Calculated properties

Ga3Pd5 (Cmmm) by a learned potential, quasi-harmonic to first order, at constant pressure, on a structure that the potential relaxed and DFT didn't → Cp at 300 K (MLIP) 197.6 J/(mol K)
NiMgN (P-6m2) by a learned potential, quasi-harmonic to first order, at constant pressure, on a structure that the potential relaxed and DFT didn't → Cp at 300 K (MLIP) 58.5 J/(mol K)
diamond (carbon) (C), P = 12 GPa by PET-OMAD-S (machine-learned potential) → direction-averaged CLTE at 300 K 1.235 10⁻⁶/K, mean Gruneisen parameter ⟨γ⟩ (300 K) 0.927, constant-pressure heat capacity at 300 K 6.209 J/(mol K), S at 298.15 K 2.369 J/(mol K) [observed: C (diamond, Fd-3m) at ambient pressure: linear thermal expansion coefficient = 1 10⁻⁶/K (300 K, type IIa), Grüneisen parameter = 1.1 (derived from expansion, compressibility and heat capacity), heat capacity = 6.01 J/(mol K) (293 K), standard entropy = 2.377 J/(mol K) (298 K)]
PbSr2Na2O5 (P-1) by r²SCAN, quasi-harmonic to first order, at constant pressure, with the electrons' part, if any → heat capacity at constant pressure at 300 K (r2SCAN) 222 J/(mol K)
ZrHfCo4Si4 (Cmmm) by PET-OMAD-S (machine-learned potential) → direction-averaged CLTE at 300 K 8.135 10⁻⁶/K, mean Gruneisen parameter ⟨γ⟩ (300 K) 1.675, constant-pressure heat capacity at 300 K 214.8 J/(mol K), S at 298.15 K 232.8 J/(mol K)
potassium hexachlorotantalate(V) (KTaCl6) (I-4) by a learned potential, harmonic, at constant volume, on a structure that the potential relaxed and DFT didn't → harmonic vibrational heat capacity at T = 298 K using a machine-learning force field (MLFF) 186.4 J/(mol K)
hexagonal tungsten monocarbide (WC) (P-6m2) by DFT (PBEsol) → S at 298.15 K 31.54 J/(mol K) [observed: standard entropy = 7.74 cal/(mol K) (298 K)]
TcLaSi3 (I4mm) by PBEsol, quasi-harmonic to first order, at constant pressure, with the electrons' part, if any → isobaric heat capacity Cp at 300 K (PBEsol) 115.5 J/(mol K)
ruthenia (RuO2) (P42/mnm) by PBEsol+DMFT at 600 K, paramagnetic → mass renormalisation factor within DMFT 1.7, Sommerfeld constant per formula unit calculated within DMFT 14.6 mJ/(mol K²), largest single-axis instantaneous local moment from dynamical mean-field theory 1.68 Bohr magnetons, largest long-lived local moment of the paramagnet along a single axis from dynamical mean-field theory 0.7 Bohr magnetons, DMFT gap in the paramagnetic phase 0.0 eV [observed: Sommerfeld coefficient = 5.13 mJ/(mol K²) (from 1.1 to 10 K, from the heat capacity, on a single crystal), band gap = 0 eV (rutile, metallic, no gap)]
akimotoite (MgSiO3) (R-3), at 6 GPa by DFT (PBEsol) → min. optical phonon freq. at Γ (imag. as negative) 297.6 cm⁻¹, direction-averaged CLTE at 300 K 5.509 10⁻⁶/K, linear thermal expansion coefficient perpendicular to the c axis at 300 K 4.820 10⁻⁶/K, linear expansion coefficient α∥c at 300 K 6.887 10⁻⁶/K, mean Gruneisen parameter ⟨γ⟩ (300 K) 1.245, constant-pressure heat capacity at 300 K 78.25 J/(mol K) [observed: MgSiO3 (R-3) at ambient pressure: linear thermal expansion coefficient = 8.13 10⁻⁶/K (298 to 876 K, X-ray cell volumes), heat capacity = 77 J/(mol K) (300 K, smoothed fit to three published calorimetric data sets); MgSiO3 (ilmenite, R-3) at ambient pressure: linear thermal expansion coefficient = 10 10⁻⁶/K (along c, 298 to 876 K); MgSiO3 (orthorhombic) at ambient pressure: Grüneisen parameter = 0.926 (298 K, from measured expansion, bulk modulus and heat capacity)]
zinc blende beryllium selenide (BeSe) by DFT (PBEsol) → direction-averaged CLTE at 300 K 6.846 10⁻⁶/K, mean Gruneisen parameter ⟨γ⟩ (300 K) 0.848, constant-pressure heat capacity at 300 K 39.52 J/(mol K), S at 298.15 K 43.14 J/(mol K)
dibarium silicide (Ba2Si) (Pnma) by DFT (PBEsol) → min. optical phonon freq. at Γ (imag. as negative) 38.57 cm⁻¹, direction-averaged CLTE at 300 K 15.71 10⁻⁶/K, mean Gruneisen parameter ⟨γ⟩ (300 K) 1.073, constant-pressure heat capacity at 300 K 73.98 J/(mol K), S at 298.15 K 140.97 J/(mol K)